## rock-salt indium(III) nitride, ε_[111] = +1%, uniaxial
GFN1-xTB (tight binding) results
average volume per atom: 14.4 Å³/atom
lab value: unstrained InN (P63mc): volume = 15.39 Å³/atom (diffraction)

## monoclinic SbS$_2$ (C2, #5)
SCAN+rVV10 results
average volume per atom: 23.8 Å³/atom

## Cm3NbO7 (Cmcm)
DFT-r2SCAN results
average volume per atom: 14.3 Å³/atom

## tetragonal Y$_3$PAs$_2$ (I4/mmm, #139)
PET-OMAD-S (machine-learned potential) results
average volume per atom: 23.2 Å³/atom

## Mg4AgPt3Sb4 (P-43m)
r²SCAN-L results
average volume per atom: 21.5 Å³/atom

## tetragonal Pd$_2$CoIn (P4/mmm, #123)
DFT-r2SCAN results
average volume per atom: 15.5 Å³/atom

## Mg3ZnSe4 (Amm2)
vdW-DF2 results
average volume per atom: 27.3 Å³/atom

## tetragonal Ta$_4$CoBe (P4/mcc, #124)
DFT-r2SCAN results
average volume per atom: 15.1 Å³/atom

## orthorhombic TiMo$_6$ (Fmmm, #69)
DFT-PBEsol results
average volume per atom: 15.3 Å³/atom

## orthorhombic Sc$_5$Ga$_2$Ge$_2$ (Cmce, #64)
DFT-r2SCAN results
average volume per atom: 20.2 Å³/atom

## orthorhombic CsScNpSe$_5$ (Cmcm, #63)
r²SCAN+rVV10 results
average volume per atom: 28.6 Å³/atom

## Ir2CuZn5 (I4/mmm)
DFT-r2SCAN results
average volume per atom: 13.3 Å³/atom

## rhombohedral MgCoF$_6$ (R-3, #148)
r²SCAN+U results
average volume per atom: 11.2 Å³/atom

## Ge2TeSe (P4/mmm), -0.5% uniaxial strain along [110]
SCAN+rVV10 results
average volume per atom: 23.8 Å³/atom

## tetragonal NiRhSi (P4/nmm, #129)
DFT-r2SCAN results
average volume per atom: 12.1 Å³/atom

## Ta6WMo5 (Immm)
DFT-r2SCAN results
average volume per atom: 16.7 Å³/atom

## wurtzite beryllium selenide, -1.5% biaxial strain parallel to (11-20)
PET-OMat-S (machine-learned potential) results
average volume per atom: 17.0 Å³/atom

## orthorhombic KCuCm$_2$Se$_4$ (Cmcm, #63)
r²SCAN+rVV10 results
average volume per atom: 26.3 Å³/atom

## A-type Pr2O3 (P-3m1)
optB88-vdW results
average volume per atom: 16.0 Å³/atom
lab value: Pr2O3 (P321): volume = 15.40 Å³/atom (diffraction)

## hexagonal AuScTe$_3$ (P6$_3$/mmc, #194)
r²SCAN+rVV10 results
average volume per atom: 31.0 Å³/atom

## Cs2MgNp2Se6 (C2/m)
r²SCAN+rVV10 results
average volume per atom: 33.8 Å³/atom

## monoclinic LiTlTmCl$_5$ (C2/c, #15)
r²SCAN+rVV10 results
average volume per atom: 27.6 Å³/atom

## GaScSeTe2 (R-3m)
rVV10 results
average volume per atom: 27.8 Å³/atom

## zinc-blende beryllium telluride, ε_[110] = +2.4%, uniaxial
DFT-HSE06 results
average volume per atom: 22.6 Å³/atom